First-principles data

Q: What does DFT (r2SCAN) give for TaV5C4 (C2/m)?
A: The volumetric mass density is 7.43 g/cm^3, the E_compound − E_competing phases is 111 meV per atom, the cohesive energy is 6.71 eV per atom and the density of states at the Fermi energy is 0.51 per eV per atom.

Q: What does hybrid DFT (HSE06) give for the (11-20) face of Sc4InSnC2 (P-6m2) (film thickness 5.0 Å) (remark: doubtful)?
A: The electronic DOS in a window of about ±0.2 eV centered on the Fermi energy is 0.163 states/eV per atom.

Task: estimate the r2SCAN+rVV10 with HSE06 band edges result for Fm-3m CaSe(100) on Fd-3m Si(110), fit 2.
Answer: valence band lineup (CaSe measured from Si) -1.46 eV and conduction band lineup (CaSe measured from Si) 0.270 eV

Q: What does hybrid DFT (HSE06) give for BaTa4O6 (P4/mmm)?
A: The calculated energy gap is 0.00 eV.

Q: What does hybrid DFT (HSE06) give for ZrTl3Cd3 (R-3m) (SL with (m, n) = (1, 1))?
A: The calculated energy gap is 0.00 eV.

Q: What does r2SCAN shifted to the HSE06 gap give for CsNp(AsO4)2 (P-3)?
A: The n∞ is 1.73, the high-frequency relative permittivity is 3.00, the refractive index at 589 nm is 1.77, the static electronic birefringence is 0.042, the birefringence at 589 nm is 0.042 and the Abbe number is 27.

Q: What does HSE06+SOC give for holes in Ge2Se3S (Cm)?
A: The Seebeck coefficient S at T = 900 K and doping concentration 1e+18 cm⁻³ is 766 μV/K, the Seebeck coefficient S at T = 900 K and doping concentration 1e+19 cm⁻³ is 568 μV/K, the Seebeck coefficient S at T = 900 K and doping concentration 1e+20 cm⁻³ is 371 μV/K and the Seebeck coefficient S at T = 900 K and doping concentration 1e+21 cm⁻³ is 181 μV/K.

Q: What does r2SCAN+rVV10 give for BaGaSb3 (Cc)?
A: The 44 component of the elastic stiffness tensor in Voigt notation is 6.6 GPa, the 55 component of the elastic stiffness tensor in Voigt notation is 12.2 GPa, the 66 component of the elastic stiffness tensor in Voigt notation is 25.4 GPa, the 15 component of the elastic stiffness tensor in Voigt notation is -1.9 GPa, the 25 component of the elastic stiffness tensor in Voigt notation is -2.2 GPa and the 35 component of the elastic stiffness tensor in Voigt notation is 1.4 GPa.

Q: What does r2SCAN+rVV10 give for C9H12Cl2CuN4 (P-1)?
A: The magnetic polarization J is 0.041 T.

Task: estimate the r2SCAN shifted to the HSE06 gap result for BaLaBiCuO5 (P4mm).
Answer: n⊥c (λ = 589 nm) 2.20 and index of refraction along c at a wavelength of 589 nm 1.87

Task: estimate the DFT (r2SCAN) result for amorphous Ni–W–B–P (42 at.% Ni, 35 at.% W, 15 at.% B and 8 at.% P) (remark: a learned potential made the glass).
Answer: harmonic specific heat at 100 K 0.138 J g⁻¹ K⁻¹, harmonic specific heat at 150 K 0.182 J g⁻¹ K⁻¹, harmonic specific heat at 200 K 0.208 J g⁻¹ K⁻¹, harmonic specific heat at 250 K 0.224 J g⁻¹ K⁻¹, harmonic specific heat at 300 K 0.235 J g⁻¹ K⁻¹ and harmonic specific heat at 400 K 0.248 J g⁻¹ K⁻¹

Q: What does DFT (r2SCAN) give for the (211) face of Nb3Ga2 (P4/mbm) (Nb termination above 2 Ga)?
A: The electron work function is 4.41 eV.

Q: What does GFN1-xTB (tight binding) give for Pb3CdSe4 (C2/m)?
A: The frequency of the lowest Γ-point optical mode (negative values denote imaginary frequencies) is 52.74 cm-1.

Task: estimate the r2SCAN+rVV10 shifted to the HSE06 gap result for KSmSe2 (R-3m).
Answer: n∞ 2.29, high-frequency relative permittivity 5.22, refractive index at 589 nm 2.44, static electronic birefringence 0.132, birefringence at 589 nm 0.183 and Abbe number 11

Task: estimate the DFT (r2SCAN) result for Y2Zn3Al (Cm).
Answer: CIELAB lightness 76, CIELAB a* 3, b* value 6 and C*ab 6

Task: estimate the r2SCAN+U and HSE06 result for Co2As2O5 (P-1).
Answer: high-frequency relative permittivity 3.87, ionic dielectric constant 4.11, real part of the refractive index 1.97, birefringence magnitude 0.096, sub-gap reflectivity R 0.106 and electronic polarisability 14.1 Å³ per formula unit

Task: estimate the PET-OMAD-S (machine-learned potential) result for Tl2Ga2AlN5 (R3m).
Answer: heat of formation -0.09 eV per atom

Task: estimate the DFT (r2SCAN) result for Sc2ZnSnO6 (R3).
Answer: atomic volume 11.6 A^3/atom

Q: What does DFT (r2SCAN) give for orthorhombic MnAl6?
A: The heat of formation is -0.12 eV per atom.
In experiments on it, the formation enthalpy is -86.65 kJ/mol.

Q: What does DFT (r2SCAN) give for Hg6Cd (R-3)?
A: The heat of formation is 0.00 eV per atom.

Task: estimate the DFT (r2SCAN) result for V12MoRu3 (P4/mmm).
Answer: λ_dip (reflectance) 460 nm and minimum reflectance of the dip 56 %

Q: What does hybrid DFT (HSE06) give for MgZnBeTe3 (Cc)?
A: The calculated min. direct gap is 3.14 eV and the calculated band gap including spin-orbit coupling is 2.63 eV.

Task: estimate the r2SCAN+rVV10 with HSE06 band edges result for Im-3m V(111) on R3m InGaZnO4(11-20) (remark: this method failed a lab check: a barrier's change between two metals on one substrate).
Answer: n-type Schottky barrier -0.115 eV and p-type Schottky barrier 3.10 eV

Q: What does r2SCAN+rVV10 give for C20H18N2O8 (P-1)?
A: The 2p-projected electron count per N site in the occupied bands is 3.4 and the DOS-weighted average of E − E_VBM over occupied N 2p states is -6.33 eV.

Q: What does r2SCAN shifted to the HSE06 gap give for CdReO4I (C2/m)?
A: The n∞ is 1.93, the high-frequency relative permittivity is 3.72, the refractive index at 589 nm is 2.00, the static electronic birefringence is 0.101, the birefringence at 589 nm is 0.116 and the Abbe number is 18.

Q: What does DFT (LDA) give for NaLiTiCrSe4 (P2/m) (SL with (m, n) = (1, 1))?
A: The magnetization M is 0.49 μB per atom.

Task: estimate the r2SCAN with HSE06 band edges result for a vacancy on the chlorine sublattice in Ba2Ho(BO3)2Cl (P21/m) (growth conditions most conducive to defect formation).
Answer: formation energy (charge +1, Fermi level at VBM) -2.94 eV, formation energy (charge 0, Fermi level at VBM) 1.13 eV and formation energy (charge -1, Fermi level at VBM) 6.10 eV

Q: What does PET-OMat-S (machine-learned potential) give for In4GaN5 (I-4) (remark: without LO-TO splitting)?
A: The highest-frequency Γ mode without LO–TO splitting is 571 cm-1.

Q: What does r2SCAN+rVV10 give for Pd3S(001) [Cmcm] covered by LuS(100) [Fm-3m]?
A: The ideal work of separation (W_sep) is 2.76 J/m2, the minimum interfacial distance is 2.31 Å and the junction contact potential is -2.20 eV.

Task: estimate the DFT (r2SCAN) result for Sr6Ca2La (P-1).
Answer: number of electrons outside the atoms per formula unit 0.24

Q: What does DFT (r2SCAN) give for MgAgAu4Zn2 (R-3m)?
A: The Fermi-level density of states is 0.25 per eV per atom.

Q: What does r2SCAN+rVV10 give for Ge2Bi2Se5 (Cm)?
A: The calculated min. direct gap is 0.591 eV.